Computed values

LiSrYS3 (space group C2/m) / r²SCAN / mean Bader basin volume (Li) 3.9 Å³ / mean Bader basin volume (Sr) 18.8 Å³ / mean Bader basin volume (Y) 14.2 Å³ / mean Bader basin volume (S) 32.9 Å³
Tl2WBr6 (space group I4/m) / r2SCAN+U+rVV10 / distance to the next valence band of its spin 0.08 eV
K2PbBi2O6 (space group C2/m) / r2SCAN shifted to the HSE06 gap / refractive index at long wavelengths 2.09 / electronic permittivity 4.37 / refractive index at 589 nm 2.19 / birefringence at long wavelengths 0.245 / birefringence at 589 nm 0.295 / onset of direct absorption at 1 per μm 3.15 eV
Ba5In4Te4S7 (space group Imm2) / HSE / calculated least direct gap 2.05 eV / calculated band gap with spin-orbit coupling 1.97 eV / calculated least direct gap with spin-orbit coupling 1.97 eV; vs experiment: band gap = 2.13 eV (optical absorption edge)
TiP4O12 (space group Pbcn) / r2SCAN shifted to the HSE06 gap / onset of direct absorption at 1 per μm 4.64 eV / calculated onset above band gap 0.02 eV / onset of direct absorption at 10 per μm 4.70 eV / direct absorption at 589 nm 0.00 per μm / efficiency of an ideal solar cell 0.5 μm thick by direct absorption 0.0 %
ZrCo4Al (space group F-43m) / r²SCAN / field gradient Vzz (Zr) 0.00 ×10²¹ V/m² / field gradient Vzz (Co) -4.66 ×10²¹ V/m² / field gradient's asymmetry (Co) 0.00 / quadrupole coupling size (Co) 47.3 MHz / highest NQR line (Co) 10.1 MHz / field gradient Vzz (Al) 0.00 ×10²¹ V/m²
Ca4Ni4AlCd (space group Pmmm) / r²SCAN / formation energy -0.22 eV per atom
Co3B7O13Cl (space group R3c), (11-20) surface, ending in half a plane of O over B (out of B2O2), O, half a plane of Co2O2, half a plane of B, half a plane of Co2O2, O, BO2 (out of B2O2), half a plane of O and 4 O, from the bulk band edges / r2SCAN+U / surface ionization energy 6.85 eV
YPSe3S (space group P-1) / r2SCAN+rVV10 / mean phonon frequency (Y) 136 cm-1 / mean phonon frequency (P) 384 cm-1 / mean phonon frequency (Se) 139 cm-1 / mean phonon frequency (S) 253 cm-1
TaBe12 (space group I4/mmm) / r²SCAN (remark: metallic, and in good metals electrons carry most of the heat) / bulk over shear modulus 0.92 / longitudinal sound speed 8.94 km/s / transverse sound speed 5.95 km/s / mean sound speed 6.51 km/s / Debye temperature 946 K / minimum lattice thermal conductivity 2.8 W/(m K)
Bi3O3S (space group R-3), electrons / r2SCAN+SOC (remark: The undoped crystal's own electrons and holes change the coefficient by 10 μV/K or more up to 10²¹ per cm³ at 300 K, up to 10²¹ at 600 K and up to 10²¹ at 900 K, and the second set's often at heavier doping and lower temperature too. Those values, of which some even have their sign reversed, hang on the overlap, and on giving electrons and holes the same relaxation time. r2SCAN can close a real gap. HSE06 gives these bands no gap) / highest power factor over relaxation time (300 K) 0.91 ×10¹⁰ W/(m K² s) / highest power factor over relaxation time (600 K) 0.23 ×10¹⁰ W/(m K² s)
Li5Fe3Sn2O10 (space group P-1) / r2SCAN+U / hole mass (at 3° from a) 21 m_e